With r2SCAN+rVV10, we obtain for CrSbSe3 (P21/m) a Cv (T = 50 K) of 43.0 J/(mol K), a Cv (T = 100 K) of 85.5 J/(mol K), a Cv (T = 200 K) of 112.0 J/(mol K), a Cv (T = 298 K) of 119.0 J/(mol K), a Cv (T = 600 K) of 123.0 J/(mol K) and a Cv (T = 1000 K) of 124.0 J/(mol K).
Calculations on Y6BiP2Te3 (C2/m) with r2SCAN+rVV10 yield a formation energy relative to the convex hull of 26 meV atom⁻¹, an atomization energy per atom of 5.26 eV atom⁻¹, a DOS at the Fermi level of 0.28 per eV per atom, a γ_bare of 8.0 mJ/(mol K²), a volumetric mass density of 6.04 g/cm3 and a formation energy with SOC of -1.650 eV atom⁻¹.
Calculations on CeNiSn (Pnma) with r²SCAN yield a formation energy relative to the convex hull of 27 meV atom⁻¹, an atomization energy per atom of 4.59 eV atom⁻¹, a DOS at the Fermi level of 1.05 per eV per atom, a γ_bare of 7.44 mJ/(mol K²), a volumetric mass density of 8.13 g/cm3 and a formation energy with SOC of -0.627 eV atom⁻¹. In the lab, CeNiSn (Pnma) shows a Sommerfeld coefficient of 201 mJ/(mol K²) (extrapolated to 0 K from data above 7 K, before gap opens, specific heat).
Calculations on Rb3Sn2(SO4)2Cl3 (C2/m) with r²SCAN yield a Cv (T = 50 K) of 155 J/(mol K), a Cv (T = 100 K) of 239 J/(mol K), a Cv (T = 200 K) of 310 J/(mol K), a Cv (T = 298 K) of 349 J/(mol K), a Cv (T = 600 K) of 409 J/(mol K) and a Cv (T = 1000 K) of 432 J/(mol K).
With PBEsol+DMFT, we obtain for the (11-20) surface of Co2AgAl (P-6m2) (5.3 Å film) an electronic specific heat coefficient of 110.20 mJ/(mol K²).
With r²SCAN, we obtain for GdUIr2 (P21/m) a formation energy relative to the convex hull of 0.0 meV atom⁻¹, an atomization energy per atom of 6.73 eV atom⁻¹, a DOS at the Fermi level of 0.67 per eV per atom, a γ_bare of 6.36 mJ/(mol K²), a volumetric mass density of 15.09 g/cm3 and a formation energy with SOC of -0.808 eV atom⁻¹.
Calculations on Ti8Sn2C3N3 (P-3m1) with r²SCAN yield a formation energy relative to the convex hull of 39 meV atom⁻¹, an atomization energy per atom of 6.30 eV atom⁻¹, a DOS at the Fermi level of 0.34 per eV per atom, a γ_bare of 13.0 mJ/(mol K²), a volumetric mass density of 5.98 g/cm3 and a formation energy with SOC of -1.227 eV atom⁻¹.
With r2SCAN+U, we obtain for MnPtGeO6 (P-31c) a vibrational entropy at 50 K of 4.5 J/(mol K), a vibrational entropy at 100 K of 23.4 J/(mol K), a vibrational entropy at 200 K of 78.3 J/(mol K), a vibrational entropy at 298 K of 133.2 J/(mol K), a vibrational entropy at 600 K of 262.8 J/(mol K) and a vibrational entropy at 1000 K of 370.8 J/(mol K).
Calculations on MgTiPd (P4/nmm) with r²SCAN yield a formation energy relative to the convex hull of 0.0 meV atom⁻¹, an atomization energy per atom of 3.99 eV atom⁻¹, a DOS at the Fermi level of 0.55 per eV per atom, a γ_bare of 3.90 mJ/(mol K²) and a volumetric mass density of 5.80 g/cm3.
Calculations on monoclinic AlNbO4 with first-order quasi-harmonic phonons in HSE06 (with r2SCAN's k-mesh correction) yield a HSE06-calculated bulk modulus in the Reuss approximation at T = 300 K of 189.6 GPa, an average linear CTE (300–1000 K, HSE06) of 5.0 10⁻⁶/K, a HSE06 direction-averaged linear CTE at 300 K of 3.6 10⁻⁶/K, a HSE06 Grüneisen parameter γ at 300 K of 0.83, a specific heat at constant pressure at 300 K calculated with HSE06 of 105.0 J/(mol K) and a thermal pressure coefficient γ_V at 300 K calculated with HSE06 of 2.04 MPa/K. In the lab, it shows a heat capacity of 98.88 J/(mol K) (polycrystal, 273 K, DSC).
With r²SCAN, we obtain for Sc2Ru4Al3 (P-3m1) a formation energy relative to the convex hull of 35 meV atom⁻¹, an atomization energy per atom of 5.53 eV atom⁻¹, a DOS at the Fermi level of 0.44 per eV per atom, a γ_bare of 9.27 mJ/(mol K²) and a volumetric mass density of 7.05 g/cm3.
Calculations on TbGa (Cmcm) with r²SCAN yield a formation energy relative to the convex hull of 0.0 meV atom⁻¹, a DOS at the Fermi level of 0.57 per eV per atom, a γ_bare of 2.70 mJ/(mol K²), a volumetric mass density of 7.90 g/cm3 and a total magnetization excluding 4f moments of 0.25 μB per formula unit.
Calculations on galena (PbS) with r2SCAN+rVV10 yield a vibrational entropy at 50 K of 18.4 J/(mol K), a vibrational entropy at 100 K of 41.0 J/(mol K), a vibrational entropy at 200 K of 71.2 J/(mol K), a vibrational entropy at 298 K of 90.2 J/(mol K), a vibrational entropy at 600 K of 124.4 J/(mol K) and a vibrational entropy at 1000 K of 149.8 J/(mol K). As measured, it has a standard entropy of 91.2 J/(mol K) (298.15 K, evaluated compilation).
Calculations on Ruddlesden–Popper antiperovskite Li7O2Br3 with r²SCAN yield a vibrational entropy at 50 K of 26 J/(mol K), a vibrational entropy at 100 K of 86 J/(mol K), a vibrational entropy at 200 K of 204 J/(mol K), a vibrational entropy at 298 K of 298 J/(mol K), a vibrational entropy at 600 K of 487 J/(mol K) and a vibrational entropy at 1000 K of 636 J/(mol K).
Calculations on BaPd2InSi (P4/nmm) with r²SCAN yield a formation energy relative to the convex hull of 38 meV atom⁻¹, an atomization energy per atom of 4.16 eV atom⁻¹, a DOS at the Fermi level of 0.66 per eV per atom, a γ_bare of 7.80 mJ/(mol K²) and a volumetric mass density of 7.46 g/cm3.
With r2SCAN+rVV10, we obtain for NiZr6Br15 (Im-3m) a formation energy relative to the convex hull of 0.0 meV atom⁻¹, an atomization energy per atom of 4.38 eV atom⁻¹, a DOS at the Fermi level of 0.41 per eV per atom, a γ_bare of 21.3 mJ/(mol K²) and a volumetric mass density of 4.93 g/cm3.
Calculations on Y2Ir2Zn (C2/c) with r²SCAN yield a formation energy relative to the convex hull of 23 meV atom⁻¹, an atomization energy per atom of 5.61 eV atom⁻¹, a DOS at the Fermi level of 0.38 per eV per atom, a γ_bare of 4.45 mJ/(mol K²), a volumetric mass density of 10.32 g/cm3 and a formation energy with SOC of -0.808 eV atom⁻¹.
With GGA-PBEsol, we obtain for ordered PdAl0.75In1.25 (P-43m) an α_V/3 (300 K) of 12.25 10⁻⁶/K, a heat-capacity-weighted average of the mode Grüneisen parameters at 300 K of 1.838, an isobaric heat capacity at 300 K of 73.83 J/(mol K) and an entropy S at T = 298.15 K of 113.73 J/(mol K).
With r²SCAN, we obtain for CaSc5Se6 (C2/m) a formation energy relative to the convex hull of 51 meV atom⁻¹, an atomization energy per atom of 4.98 eV atom⁻¹, a DOS at the Fermi level of 0.50 per eV per atom, a γ_bare of 14.3 mJ/(mol K²) and a volumetric mass density of 4.84 g/cm3.
With r²SCAN, we obtain for BaCaPd2Al4 (Amm2) a formation energy relative to the convex hull of 42 meV atom⁻¹, an atomization energy per atom of 3.97 eV atom⁻¹, a DOS at the Fermi level of 0.36 per eV per atom, a γ_bare of 6.80 mJ/(mol K²) and a volumetric mass density of 4.56 g/cm3.
With PBEsol+DMFT, we obtain for La2FeCoSn2N2 (P-4m2) an electronic specific heat coefficient of 30.312 mJ/(mol K²).
Calculations on Ca8GaAl2 (C2/m) with r²SCAN yield a formation energy relative to the convex hull of 4 meV atom⁻¹, an atomization energy per atom of 2.66 eV atom⁻¹, a DOS at the Fermi level of 0.29 per eV per atom, a γ_bare of 7.5 mJ/(mol K²) and a volumetric mass density of 2.11 g/cm3.
Calculations on Pt3Zn4 (R-3m) with r²SCAN yield a formation energy relative to the convex hull of 64 meV atom⁻¹, an atomization energy per atom of 3.79 eV atom⁻¹, a DOS at the Fermi level of 0.33 per eV per atom, a γ_bare of 5.39 mJ/(mol K²), a volumetric mass density of 13.09 g/cm3 and a formation energy with SOC of -0.490 eV atom⁻¹.
With PBEsol+DMFT, we obtain for Sc3Ni2Ag (P4/mmm) an electronic specific heat coefficient of 11.970 mJ/(mol K²).